Computed values

Task: estimate the r2SCAN+rVV10 result for Rh (111) covered by In (001).
Answer: work of separation (WoS) 3.08 J/m2, shortest interatomic distance across the interface 2.62 Å and contact potential difference V_CPD -1.21 eV

Task: estimate the r2SCAN result for Zr2FeNiSb2 [R3m].
Answer: frequency of the most intense Raman mode 208 1/cm, Raman peak area percent (strongest line) 24, Raman efficiency of the strongest peak 4200 ×10⁻⁹ per cm per sr, Raman efficiency summed over all modes 18000 ×10⁻⁹ per cm per sr and ⟨ε_∞⟩ 19.01

Task: estimate the isotropic Eliashberg theory in r2SCAN result for Nb2AlC MAX phase [P6_3/mmc].
Answer: superconducting critical temperature T_c (isotropic Migdal–Eliashberg, r2SCAN) 0.1 K
Experiment gives Nb2AlC (P63/mmc) a superconducting temperature of 0.44 K (roughly).

Task: estimate the MACE-MPA-0 (machine-learned potential) result for GaPTe2Se2 [P1].
Answer: bulk modulus K 18 GPa

Q: What does r2SCAN give for Tl2PdF5 [P4/mmm]?
A: The energy above the convex hull is 44 meV atom⁻¹, the cohesive energy is 3.34 eV atom⁻¹, the mass density is 6.64 g/cc and the formation energy with SOC is -1.713 eV atom⁻¹.

Task: estimate the r2SCAN result for La2Au3InGe4 [P-4m2].
Answer: volume-specific absorption cross-section σ_abs/V of a small sphere in H₂O (400–700 nm) 14 μm²/μm³ and volume-specific absorption cross-section σ_abs/V of a small sphere in H₂O (700–1350 nm) 5.1 μm²/μm³

Q: What does r2SCAN give for Ba2Cu2O5 (100) [Pna2_1] (outermost layer O (out of BaO), subsurface Cu, Ba (out of BaO) and O)?
A: The surface energy per unit area is 1.1 J/m2.

Q: What does HSE06 give for Sr2Co2In [Immm] (opposite spins on successive (001) layers) (remark: doubtful: the cell isn't fully relaxed)?
A: The V/N is 27 Å³ per atom.

Task: estimate the r2SCAN result for CaLa [P-3m1].
Answer: formation energy 0.0 eV atom⁻¹

Q: What does r2SCAN+rVV10 with HSE06 band edges give for a hydrogen interstitial defect in Cu2SiTe3 [Cc] (in the growth regime where the defect forms most readily)?
A: The ΔH_f (E_F = E_VBM + E_g/2) is 0.98 eV.

Q: What does PET-OMAD-S (machine-learned potential) give for Ga3Al3P4As2 [P3m1]?
A: The lowest zone-centre optic mode frequency (negative when imaginary) is 45.49 1/cm.

Q: What does r2SCAN+rVV10 give for Cs3KNp2Te6 [C2/m]?
A: The cesium 5p occupation number per atom is 6.0, the Cs 5p-band center vs. VBM (occupied states) is -8.37 eV, the potassium 3p occupation number per atom is 6.0, the K 3p-band center vs. VBM (occupied states) is -13.02 eV, the neptunium 6d occupation number per atom is 2.3 and the neptunium 5f occupation number per atom is 4.0.

Q: What does PBEsol give for LiMgCu12Al2 [Imm2] (+1.6% biaxial strain in the (010) plane, other dimensions held)?
A: The calculated band gap E_g is 0.0 eV.

Task: estimate the r2SCAN result for a neutral missing silicon atom in Ag2BeSiTe4 [I-4].
Answer: change in total cell magnetization due to one vacancy 0.00 μ_B

Q: What does r2SCAN+rVV10 give for BeB2H6 [Ibam]?
A: The formation energy is -0.1 eV atom⁻¹.

Q: What does r2SCAN give for MgPtIn4 [Cmcm]?
A: The partial DOS of Pt 5d states at E_F per eV and Pt atom is 0.12, the partial DOS of In 5s states at E_F per eV and In atom is 0.069 and the partial DOS of In 5p states at E_F per eV and In atom is 0.26.

Task: estimate the r2SCAN result for LiNbCoAl [F-43m].
Answer: bulk modulus K 155 GPa

Task: estimate the r2SCAN+U result for LiCaPuF8 [C2].
Answer: magnetization 0.24 T

Q: What does r2SCAN with HSE06 band edges give for a nitrogen interstitial in cubic Hf3N4 (chemical potentials set by the host's decomposition products)?
A: The ΔH_f (E_F = E_VBM + E_g/2) is 3.70 eV.

Q: What does r2SCAN give for Ti2IrAu [P4/mmm]?
A: The real permittivity ε′ at 633 nm is 1.3 and the imaginary permittivity ε″ at 633 nm is 19.

Task: estimate the SOGGA result for Ru3CoRh2Al6 [Cmmm].
Answer: D(E) averaged from about 0.4 eV below to about 0.4 eV above E_F 0.505 states/eV per atom

Q: What does r2SCAN give for MnRh3In2 [P-3m1]?
A: The real permittivity ε′ at 633 nm is 0.85 and the imaginary permittivity ε″ at 633 nm is 19.

Task: estimate the r2SCAN result for Ni9RuAl2 [P4/mmm].
Answer: volume-specific absorption cross-section σ_abs/V of a small sphere in H₂O (400–700 nm) 13 μm²/μm³ and volume-specific absorption cross-section σ_abs/V of a small sphere in H₂O (700–1350 nm) 3.1 μm²/μm³

Task: estimate the r2SCAN with HSE06 band edges result for a nitrogen-on-indium antisite defect in ordered In0.5Al0.5N [I-42d].
Answer: zero-phonon transition energy for hole capture by the q = 0 defect 1.54 eV, reorganisation energy λ for hole capture by a centre of charge 0 0.47 eV, average vibrational quantum for hole capture by a center of charge 0 67 meV, classical barrier for nonradiative hole capture in charge state 0 0.61 eV, luminescence peak if a centre of charge 0 captures a hole radiatively 1.07 eV and PL FWHM (300 K, hole capture, initial charge 0) 0.45 eV

Q: What does r2SCAN+U give for RbV(HPO3)2 [Cmc2_1] (temp. 300 K)?
A: The median mean free path of heat-carrying phonons is 8.5 nm, the median group velocity of heat-carrying phonons is 2.7 km s⁻¹ and the median phonon scattering time for heat-carrying modes is 4.1 ps.

Task: estimate the r2SCAN with HSE06 band edges result for a sulfur interstitial in LaCuS2 [P2_1/c] (in the growth regime where the defect forms most readily) (remark: further charges may be stable).
Answer: ΔH_f (E_F = E_VBM + E_g/2) 1.23 eV

Q: What does r2SCAN give for CeTc4P2 [Cmmm]?
A: The Bader partial charge averaged over Ce sites is 1.54 e, the Bader partial charge averaged over Tc sites is 0.05 e and the Bader partial charge averaged over P sites is -0.88 e.

Task: estimate the r2SCAN shifted to the HSE06 gap result for MnCr2Se4 [C2/m].
Answer: calculated absorption onset energy minus bandgap 0.41 eV, direct-transition absorption onset at α = 10 × 10⁴ cm⁻¹ 1.88 eV, direct optical absorption coefficient α at λ = 589 nm 17 per μm and ideal PCE at 0.5 μm absorber thickness (direct transitions only) 22.9 %

Q: What does r2SCAN give for Rb3TeO3F3 [R3]?
A: The m_e* is 0.72 m_0.

Q: What does r2SCAN give for Rh2SiBi [Pmc2_1]?
A: The bulk modulus K is 142 GPa.

Task: estimate the r2SCAN result for La8GaSn2 [C2/m].
Answer: formation energy -0.5 eV atom⁻¹

Task: estimate the r2SCAN+rVV10 result for CsKTe5 [Cm].
Answer: m_h* along b 0.21 m_0, hole effective mass m_h* at 12° from the (001) normal 0.47 m_0 and hole eff. mass (12° from a) 0.89 m_0